Computed values

According to r²SCAN, Ag2Au3Mg (#65) has a heat of formation of -0.26 eV/atom. According to optB88-vdW, Hf2InN (#194) has a heat of formation of -1.21 eV/atom. At the r²SCAN level, BWO (#12) shows a heat of formation of -1.82 eV/atom. In experiments on Bi2WO6 (Pca21), the formation enthalpy is -1441 kJ/mol, or -1.659 eV/atom (oxide-melt solution calorimetry). At the RPA@PBEsol level, AlCo2Ti (#123) (remark: doubtful: it includes the strain energy of another functional's geometry) shows a heat of formation of -0.45 eV/atom. In experiments on AlCo2Ti (Fm-3m), the formation enthalpy is -220 kJ/mol (powder, 298 K, high-temperature direct synthesis calorimetry). At the HSE level, AgTe2Y (#164) shows a heat of formation of -1.13 eV/atom. At the BEEF-vdW level, Pd10TiV (#12) shows a heat of formation of -0.31 eV/atom. According to HSE, Al3Cu3Ru (#160) has a heat of formation of -0.19 eV/atom. According to r²SCAN, Ge6Rh7Tm4 (#229) has a heat of formation of -1.04 eV/atom.